DFT results

Ge2C (space group No. 141) by DFT-PBEsol -> minimum optical phonon frequency ω_min at the Γ point (imaginary modes negative) 44.67 cm^-1, average linear thermal expansion coefficient at 300 K 4.062 10⁻⁶/K, mode-averaged Grüneisen parameter at T = 300 K 0.652, Cp(300 K) 60.57 J/(mol K), standard entropy at 298.15 K 69.57 J/(mol K)
AlB2-type ZrB2 by DFT-PBE -> minimum optical phonon frequency ω_min at the Γ point (imaginary modes negative) 448.7 cm^-1, average linear thermal expansion coefficient at 300 K 4.991 10⁻⁶/K, linear thermal expansion coefficient perpendicular to the c axis at 300 K 4.382 10⁻⁶/K, linear expansion coefficient α∥c at 300 K 6.208 10⁻⁶/K, mode-averaged Grüneisen parameter at T = 300 K 1.362, Cp(300 K) 49.05 J/(mol K) [experiment: linear thermal expansion coefficient = 5.9 10⁻⁶/K (AlB2 type (C32), ceramic), linear thermal expansion coefficient = 6.6 10⁻⁶/K (polycrystal, in the basal plane, 298 to 1023 K, high-temperature X-ray diffraction), linear thermal expansion coefficient = 5.9 10⁻⁶/K (along c, 300 K, high-temperature X-ray powder diffraction), heat capacity = 48.064 J/(mol K) (298 K)]
delta′-NbN (space group No. 194) by DFT-PBEsol -> minimum optical phonon frequency ω_min at the Γ point (imaginary modes negative) 176.6 cm^-1, average linear thermal expansion coefficient at 300 K 4.721 10⁻⁶/K, linear thermal expansion coefficient perpendicular to the c axis at 300 K 6.170 10⁻⁶/K, linear expansion coefficient α∥c at 300 K 1.824 10⁻⁶/K, mode-averaged Grüneisen parameter at T = 300 K 1.652, Cp(300 K) 37.18 J/(mol K) [experiment: NbN (cubic, Fm-3m): linear thermal expansion coefficient = 10.1 10⁻⁶/K (293 to 1273 K); NbN (fcc, Fm-3m): linear thermal expansion coefficient = 10.1 10⁻⁶/K; NbN (phase not stated): heat capacity = 38.99 J/(mol K) (298.15 K)]
wurtzite CuI (space group P63mc) by DFT-PBEsol -> minimum optical phonon frequency ω_min at the Γ point (imaginary modes negative) 38.50 cm^-1, average linear thermal expansion coefficient at 300 K 13.86 10⁻⁶/K, linear thermal expansion coefficient perpendicular to the c axis at 300 K 14.11 10⁻⁶/K, linear expansion coefficient α∥c at 300 K 13.35 10⁻⁶/K, mode-averaged Grüneisen parameter at T = 300 K 1.310, Cp(300 K) 49.36 J/(mol K) [experiment: CuI (F-43m): linear thermal expansion coefficient = 19.2 10⁻⁶/K; CuI (sphalerite, F-43m): heat capacity = 52.6 J/(mol K)]
CuNiAl2 (space group No. 225) by DFT-PBEsol -> minimum optical phonon frequency ω_min at the Γ point (imaginary modes negative) 142.6 cm^-1, average linear thermal expansion coefficient at 300 K 13.78 10⁻⁶/K, mode-averaged Grüneisen parameter at T = 300 K 2.068, Cp(300 K) 92.96 J/(mol K), standard entropy at 298.15 K 111.64 J/(mol K)
MnP-type PdSi by DFT-PBEsol -> minimum optical phonon frequency ω_min at the Γ point (imaginary modes negative) 95.80 cm^-1, average linear thermal expansion coefficient at 300 K 8.828 10⁻⁶/K, mode-averaged Grüneisen parameter at T = 300 K 1.741, Cp(300 K) 46.16 J/(mol K), standard entropy at 298.15 K 57.42 J/(mol K) [experiment: linear thermal expansion coefficient = 16 10⁻⁶/K]
half-Heusler YNiBi (space group No. 216) by DFT-PBEsol -> minimum optical phonon frequency ω_min at the Γ point (imaginary modes negative) 152.5 cm^-1, average linear thermal expansion coefficient at 300 K 11.39 10⁻⁶/K, mode-averaged Grüneisen parameter at T = 300 K 1.684, Cp(300 K) 73.20 J/(mol K), standard entropy at 298.15 K 112.08 J/(mol K)
monoclinic HfO2 (space group P21/c) by PET-OMAD-S (machine-learned potential) -> minimum optical phonon frequency ω_min at the Γ point (imaginary modes negative) 118.5 cm^-1, average linear thermal expansion coefficient at 300 K 3.881 10⁻⁶/K, mode-averaged Grüneisen parameter at T = 300 K 0.730, Cp(300 K) 57.24 J/(mol K), standard entropy at 298.15 K 56.37 J/(mol K) [experiment: linear thermal expansion coefficient = 6.5 10⁻⁶/K (monoclinic, 273 to 673 K), heat capacity = 60.3 J/(mol K) (298.15 K, evaluated compilation), standard entropy = 59 J/(mol K) (monoclinic)]
CuAu-ordered Ga0.5Al0.5N (space group No. 115) by DFT-PBEsol -> minimum optical phonon frequency ω_min at the Γ point (imaginary modes negative) 251.5 cm^-1, average linear thermal expansion coefficient at 300 K 3.416 10⁻⁶/K, mode-averaged Grüneisen parameter at T = 300 K 0.795, Cp(300 K) 33.12 J/(mol K), standard entropy at 298.15 K 26.82 J/(mol K)
BaGaSnH (space group No. 156) by PET-OMAD-S (machine-learned potential) -> minimum optical phonon frequency ω_min at the Γ point (imaginary modes negative) 92.26 cm^-1, average linear thermal expansion coefficient at 300 K 16.86 10⁻⁶/K, linear thermal expansion coefficient perpendicular to the c axis at 300 K 13.41 10⁻⁶/K, linear expansion coefficient α∥c at 300 K 23.76 10⁻⁶/K, mode-averaged Grüneisen parameter at T = 300 K 1.302, Cp(300 K) 81.96 J/(mol K)
hcp Mg (space group P63/mmc) by DFT-PBE -> minimum optical phonon frequency ω_min at the Γ point (imaginary modes negative) 124.0 cm^-1, average linear thermal expansion coefficient at 300 K 24.40 10⁻⁶/K, linear thermal expansion coefficient perpendicular to the c axis at 300 K 22.35 10⁻⁶/K, mode-averaged Grüneisen parameter at T = 300 K 1.538, Cp(300 K) 24.64 J/(mol K), standard entropy at 298.15 K 32.13 J/(mol K) [experiment: linear thermal expansion coefficient = 26 10⁻⁶/K (293 to 373 K), linear thermal expansion coefficient = 25 10⁻⁶/K (hcp, in the basal plane, 293 K), Grüneisen parameter = 1.51 (expansion), heat capacity = 24.72 J/(mol K) (hcp, 300 K), standard entropy = 32.6 J/(mol K) (hcp, 293 K)]
Pd2In3 (space group No. 164) by DFT-PBEsol -> minimum optical phonon frequency ω_min at the Γ point (imaginary modes negative) 90.16 cm^-1, average linear thermal expansion coefficient at 300 K 13.89 10⁻⁶/K, linear thermal expansion coefficient perpendicular to the c axis at 300 K 15.07 10⁻⁶/K, linear expansion coefficient α∥c at 300 K 11.52 10⁻⁶/K, mode-averaged Grüneisen parameter at T = 300 K 2.185, Cp(300 K) 125.40 J/(mol K)